Computed values

Crystal & Symmetry & System & Theory & Average volume per atom [Å³ per atom] & lab value \\
\hline
Ca2Rh2Ga3Sn & Cm & - & r2SCAN meta-GGA & 19.8 & - \\
Hf$_2$CSb & P6$_3$/mmc & - & DFT (PBEsol) & 16.9 & - \\
Mg$_{13}$LuCaLiSe$_{15}$S & R3m & - & r2SCAN meta-GGA & 21.1 & - \\
GaAu$_2$Ti & P6$_3$/mmc & - & r2SCAN+SOC & 17.3 & - \\
AlGa$_2$InAs$_4$ & R3m & - & GFN1-xTB (tight binding) & 23.8 & - \\
GaInPAs & P3m1 & - & DFT (PBEsol) & 24.0 & - \\
MgZnSe (Mg content 25%) & P6$_3$mc & random solid solution & r2SCAN+rVV10 & 23.3 & - \\
Cu2ZnSiTe4 & I-4 & - & r2SCAN+rVV10 & 26.2 & - \\
Ag$_2$BrClF & C2/m & - & r2SCAN+rVV10 & 21.4 & - \\
C$_{16}$H$_{22}$Br$_2$N$_2$ & P$\bar{1}$ & - & r2SCAN+rVV10 & 9.3 & volume 9.96 Å³/atom (298 K, diffraction) \\
MoTeO$_6$ & Pc & - & r2SCAN meta-GGA & 12.1 & - \\
Cm(NO$_3$)(OH)$_2$ & P2$_1$ & - & r2SCAN+rVV10 & 10.1 & - \\
Al$_8$Mg$_3$K & P3m1 & - & r2SCAN meta-GGA & 19.8 & - \\
rock-salt LiCl & Fm$\bar{3}$m & - & r2SCAN+rVV10 & 16.4 & volume 17.00 Å³/atom (diffraction) \\
Ru$_5$CoTa$_2$ & I4/mmm & - & DFT (PBEsol) & 13.9 & - \\
PbNa$_2$Br$_4$ & Cmmm & - & HSEsol & 31.2 & - \\
CrNb$_5$ & Cmmm & - & SevenNet-l3i5 (machine-learned potential) & 17.5 & - \\
RhCa$_3$N$_3$ & P6$_3$/m & - & r2SCAN meta-GGA & 16.2 & - \\
SnHgNa$_2$Cl$_6$ & R3 & - & WC & 26.0 & - \\
BiTi$_2$Hf$_2$Sb & I4mm & - & DFT (PBEsol) & 20.2 & - \\
Pd$_2$ScCa & P4/mmm & - & r2SCAN meta-GGA & 19.7 & - \\
C$_{12}$H$_{16}$K$_2$N$_{12}$O$_{16}$Zn & C2/m & - & r2SCAN+rVV10 & 9.4 & - \\
CaBi2SiO6 & P21/c & - & r2SCAN meta-GGA & 14.9 & - \\
Ni$_2$Ti$_2$La & I4/mmm & - & r2SCAN meta-GGA & 18.2 & - \\